At the r²SCAN level, SrNb4O11 [P6322] shows an ε_inf of 5.55, an ε_ion of 167, an optical index n of 2.36, a Δn of 0.072, a reflectivity below the band gap of 0.163 and an optical polarizability of 30.3 Å³ per formula unit.
At the r²SCAN level, GaSc2F9 [P-3m1] shows an ε_inf of 2.10, an ε_ion of 4.64, an optical index n of 1.45, a Δn of 0.001, a reflectivity below the band gap of 0.034 and an optical polarizability of 11.8 Å³ per formula unit.
At the HSE06 level, VLiRb2Cl6 [C2/m] shows an ε_inf of 2.90, an optical index n of 1.70, a Δn of 0.011, a reflectivity below the band gap of 0.068 and an optical polarizability of 23.3 Å³ per formula unit.
At the HSE06 level, AgBiCu2F8 [I422] shows an ε_inf of 2.78, an optical index n of 1.67, a Δn of 0.021, a reflectivity below the band gap of 0.063 and an optical polarizability of 14.3 Å³ per formula unit.
At the r²SCAN level, BiLuO3 [C2/c] shows an ε_inf of 4.64, an ε_ion of 21.1, an optical index n of 2.15, a Δn of 0.104, a reflectivity below the band gap of 0.134 and an optical polarizability of 10.1 Å³ per formula unit.
At the r²SCAN and HSE06 level, TcNa2F6 [P-3m1] (remark: has imaginary modes) shows an ε_inf of 2.18, an optical index n of 1.48, a Δn of 0.016, a reflectivity below the band gap of 0.037, an optical polarizability of 7.75 Å³ per formula unit and a wavenumber of the highest-lying longitudinal polar phonon of 657 cm^-1.
According to r²SCAN, Hg3AgSbO6 [R-3c] has an ε_inf of 4.80, an ε_ion of 7.06, an optical index n of 2.19, a Δn of 0.134, a reflectivity below the band gap of 0.139 and an optical polarizability of 22.6 Å³ per formula unit.
In the lab, BaB4O7 (P21/c) shows a refractive index of 1.666 (powder, at 589 nm, greatest principal value, grain immersion in white light). At the HSE06 level, β-barium tetraborate shows an ε_inf of 3.08, an optical index n of 1.76, a Δn of 0.005, a reflectivity below the band gap of 0.075 and an optical polarizability of 10.4 Å³ per formula unit.